Computed values

We ran HSE06 on Bi8HgGe7Se20 in P3m1 and found that its computed band gap is 0.86 eV.

We ran HSE06 on monoclinic Yb(SeO3)F in P21/c and found that its computed band gap is 3.98 eV.

We ran HSE06 on PdRhF6 in R-3 and found that its computed band gap is 1.48 eV.

When trigonal AcAlRuO6 in P-31c is calculated with r2SCAN, the computed band gap is 0.30 eV.

When orthorhombic Cu3FeSe4 in Pmn21 is calculated with HSE06, the computed band gap is 0.00 eV.

We ran HSE06 on K5CuSb2 in R-3m and found that its computed band gap is 1.50 eV.

When A-La2O3 (uniaxial strain ε = -1% along [1-100]) is calculated with HSE06, the computed band gap is 5.26 eV. Experiment gives unstrained La2O3 (P-3m1) a band gap of 5.5 eV (optical edge).

When cubic GeC2As4 in Pn-3m is calculated with HSE06, the computed band gap is 0.00 eV.

We ran r2SCAN on orthorhombic Ti2Ru5B4 in Pbam and found that its computed band gap is 0.00 eV.

When hexagonal Ni6ZnIn in P-6m2 is calculated with PBEsol+DMFT, the computed band gap is 0.00 eV.

We ran HSE06 on triclinic C17H17NO5 in P-1 and found that its computed band gap is 4.08 eV.

When trigonal Ca2Ni3CuSi2 in P3m1 is calculated with r2SCAN, the computed band gap is 0.00 eV.

When InF3 in Cmcm is calculated with HSE06, the computed band gap is 6.47 eV. Measurements on InF3 (R-3c) find a band gap of 8.2 eV.

When trigonal PdPtBr6 in P-31m is calculated with HSE06, the computed band gap is 1.85 eV.

We ran HSE06 on orthorhombic TbAsSe in Pnma (remark: 4f levels left out) and found that its computed band gap is 0.00 eV.

We ran HSE06 on orthorhombic HfTi2GeO8 in Pmmm and found that its computed band gap is 2.94 eV.

When triclinic C16H24CaN6O10S4 in P-1 is calculated with HSE06, the computed band gap is 3.59 eV.

When K4Ni3F10 in I4/mmm is calculated with HSE06, the computed band gap is 6.23 eV.

We ran DD-RSH-CAM with spin-orbit coupling on CdI2-type ZrSe2 (r2SCAN+rVV10 optimized structure) and found that its computed band gap is 0.84 eV. As measured, it has a band gap of 1.12 eV (single crystal, optical absorption).

When hexagonal ScFe3B2 in P6/mmm is calculated with r2SCAN, the computed band gap is 0.00 eV.

When Hg2(CN2)Cl2 in P21/c is calculated with HSE06, the computed band gap is 3.08 eV.

When tetragonal K4IClBr2 in I-4 (+0.75% isotropic strain within the (001) plane) is calculated with evGW0@r2SCAN, the computed band gap is 7.15 eV.

We ran HISS+SOC on orthorhombic Ta4ReWMn2 in Pmm2 and found that its computed band gap is 0.00 eV.

When cubic MoSBr in F-43m is calculated with HSE06, the computed band gap is 1.84 eV.

When rhombohedral TiAlO3 in R3m is calculated with Hartree-Fock, the computed band gap is 12.69 eV.

When trigonal Ba2PdPtO6 in P-3m1 is calculated with HSE06, the computed band gap is 2.86 eV.

When tetragonal MoMnRh14 in P4/mmm is calculated with r2SCAN, the computed band gap is 0.00 eV.

We ran r2SCAN on cubic Ba2ZnIrO6 in Fm-3m and found that its computed band gap is 0.65 eV.

When cubic Ar in Fm-3m (P = 4.5 GPa) is calculated with HSE06+D3, the computed band gap is 10.91 eV. Measurements on Ar (solid, Fm-3m) at ambient pressure find a band gap of 14.17 eV (exciton absorption spectrum).

We ran HSE06 on the (10-10) surface of trigonal IrRhPd in P-3m1 (t_film = 9.4 Å) and found that its computed band gap is 0.00 eV.

We ran HSE06 on trigonal RhGeSbO6 in P-31c and found that its computed band gap is 2.80 eV.

We ran TPSS on rhombohedral Rb2AuI in R-3m and found that its computed band gap is 3.22 eV.